cubic diamond (C): calculated and measured properties

### Electron mass
| source | value | notes |
|---|---|---|
| PBEsol | 0.397 m_e | calculated |
| GFN1-xTB (tight binding) | 0.37 m_e | calculated |
| GLLB-SC | 0.394 m_e | calculated |
| SCC-DFTB (tight binding) | 0.374 m_e | calculated |
| PBE | 0.403 m_e | calculated |
| PBEsol+D3 | 0.393 m_e | calculated |
| PBE+D2 | 0.4 m_e | calculated |
| revPBE | 0.397 m_e | calculated |
| PBE+D4 | 0.398 m_e | calculated |
| r2SCAN | 0.382 m_e | calculated |
| WC | 0.392 m_e | calculated |
| LDA | 0.401 m_e | calculated |
| HSE06 with spin-orbit coupling where it matters, over all directions | 0.38 m_e | calculated |
| lab | 0.386 m_e | diamond, single crystal, conductivity, time-resolved cyclotron resonance |

### Highest zone-center phonon (calculated without LO-TO splitting)
| source | value | notes |
|---|---|---|
| PBE+D4 | 1305 cm⁻¹ | calculated |
| MACE-MPA-0 (machine-learned potential) | 1161 cm⁻¹ | calculated |
| PBEsol | 1306 cm⁻¹ | calculated |
| LCBOP (force field) | 1080 cm⁻¹ | calculated |
| r2SCAN+rVV10 | 1326 cm⁻¹ | calculated |
| TPSS | 1293 cm⁻¹ | calculated |
| CHGNet 0.3.0+D3(BJ) (machine-learned potential) | 1030 cm⁻¹ | calculated |
| r2SCAN | 1323 cm⁻¹ | calculated |
| LDA | 1324 cm⁻¹ | calculated |
| PET-OMat, harmonic, on a structure that the potential relaxed and DFT didn't | 1245 cm⁻¹ | calculated |
| non-SCC DFTB (tight binding) | 1365 cm⁻¹ | calculated |
| HSE06 | 1372 cm⁻¹ | calculated |
| PET-OMat-S (machine-learned potential) | 1244 cm⁻¹ | calculated |
| PBE0 | 1375 cm⁻¹ | calculated |
| lab | 1332 cm⁻¹ | diamond, single crystal, Raman |
| lab | 1332.3 cm⁻¹ | diamond, triply degenerate, only first-order mode, Raman |
| lab | 1331 cm⁻¹ | diamond, Raman |
| lab | 1333 cm⁻¹ | diamond, single crystal, confocal micro-Raman |

### Heat capacity at 300 K
| source | value | notes |
|---|---|---|
| PET-OMAD-S (machine-learned potential) | 6.535 J/(K mol C) | calculated |
| PBEsol | 6.296 J/(K mol C) | calculated |
| PBE | 6.383 J/(K mol C) | calculated |
| r2SCAN | 6.1 J/(K mol C) | calculated |
| LDA | 6.118 J/(K mol C) | calculated |
| lab | 6.13 J/(mol K) | heat capacity, diamond, 293 K, type IIa |

### Longitudinal speed of sound
| source | value | notes |
|---|---|---|
| PBE | 17.94 km/s | calculated |
| MEAM (force field) | 15.33 km/s | calculated |
| AM05 | 17.86 km/s | calculated |
| SevenNet-0 (machine-learned potential) | 14.71 km/s | calculated |
| r2SCAN+rVV10 | 18.32 km/s | calculated |
| Tersoff (force field) | 18.53 km/s | calculated |
| r2SCAN | 18.3 km/s | calculated |
| rev-vdW-DF2 | 17.91 km/s | calculated |
| CHGNet 0.3.0 (machine-learned potential) | 13.58 km/s | calculated |
| LDA | 18.18 km/s | calculated |
| revTPSS | 17.92 km/s | calculated |
| PET-OMat-S (machine-learned potential) | 17.59 km/s | calculated |
| PBEsol | 18.03 km/s | calculated |
| revPBE | 18.01 km/s | calculated |
| lab | 18 km/s | diamond, 293 K |
| lab | 18299 m/s, or 18.299 km/s | diamond |
| lab | 18350 m/s, or 18.35 km/s | diamond, 293 K |

### Cohesive energy
| source | value | notes |
|---|---|---|
| r2SCAN+rVV10 | 7.64 eV/atom | calculated |
| r2SCAN | 7.5 eV/atom | calculated |
| AFQMC | 7.518 eV/atom | calculated |
| lab | 7.36 eV per atom | diamond, bulk 3D crystal |
| lab | 712.3 kJ/mol, or 7.382 eV per atom | diamond |
| lab | 170 kcal/mol, or 7.37 eV per atom | diamond, approximate |
| lab | 713 kJ/mol, or 7.39 eV per atom | diamond, heat of sublimation |

### C44
| source | value | notes |
|---|---|---|
| vdW-DF3-opt2 | 565 GPa | calculated |
| Tersoff (force field) | 641.3 GPa | calculated |
| PBE | 559.6 GPa | calculated |
| PBE+D3 | 574 GPa | calculated |
| HSE06 | 609 GPa | calculated |
| SevenNet-0 (machine-learned potential) | 353.4 GPa | calculated |
| r2SCAN | 587 GPa | calculated |
| vdW-DF2 | 487.8 GPa | calculated |
| PBE0 | 610 GPa | calculated |
| rev-vdW-DF2 | 559 GPa | calculated |
| PBEsol | 573.8 GPa | calculated |
| GFN1-xTB (tight binding) | 593.3 GPa | calculated |
| PET-OMat-S (machine-learned potential) | 538.9 GPa | calculated |
| RPBE | 544 GPa | calculated |
| lab | 576 GPa | cubic, single crystal |